Calculated properties

* β-SbO2 (C2/c): r2SCANh calculated band gap 3.19 eV [experiment: SbO2 (Pna21): band gap 3.26 eV (powder, UV-vis absorption at room temperature)]
* ordered Sn0.5Ge0.5O2 (Cmmm): HSE06@PBE calculated band gap 2.76 eV
* Au, biaxially strained by -1% in the (001) plane: DFT-r2SCAN calculated band gap 0.00 eV [experiment: unstrained Au (Fm-3m): band gap 0 eV (a metal, no gap)]
* AlGa2BN4 (P-42m): r2SCANh calculated band gap 4.14 eV
* Cd2P3I (C2/c): DFT-HSE06 calculated band gap 1.80 eV [experiment: band gap 1.74 eV (powder)]
* cristobalite-like BPO4, at a pressure of 4.5 GPa: PW91 calculated band gap 7.72 eV
* ordered Mg0.5Zn0.5O (Cm), ordered Cm structure with 56% unlike-atom pairs: mBJ calculated band gap 3.75 eV [experiment: Mg0.5Zn0.5O (alloy, P63mc): band gap 4.5 eV (film)]
* GaBAs2 (P-4m2), biaxially strained by -2.4% in the (001) plane: DFT-HSE06 calculated band gap 0.85 eV
* ordered CdSe0.25Te0.75 (P-4m2), in the unit cell of Hg4SeTe3: DFT (LDA) calculated band gap 0.33 eV
* Ga2O3 (R3m): WC calculated band gap 1.92 eV [experiment: Ga2O3 (C2/m): band gap 4.9 eV (bulk)]
* ZnZrN2 (P-3m1): r2SCAN+D4 calculated band gap 0.79 eV
* 24R-SiC (R3m), +0.5% biaxial strain in the (0001) plane: DFT-PBEsol calculated band gap 1.59 eV [experiment: unstrained SiC (24R, R3m): band gap 2.73 eV (indirect, exciton energy gap, free-exciton binding energy not added, low temperature, optical absorption and luminescence)]
* Ag3CrO4F (P-43m): DFT-r2SCAN calculated band gap 1.45 eV
* Al16Rh7Hf6 (Fm-3m): DFT-r2SCAN calculated band gap 0.00 eV
* cubic TaKO3, -4.5% [001] uniaxial strain, lateral dimensions fixed: DFT-PBEsol calculated band gap 2.09 eV [experiment: unstrained TaKO3 (perovskite, Pm-3m): band gap 3.5 eV (approximate)]
* VKF6 (Fm-3m): GW (G0W0@r2SCAN) calculated band gap 7.60 eV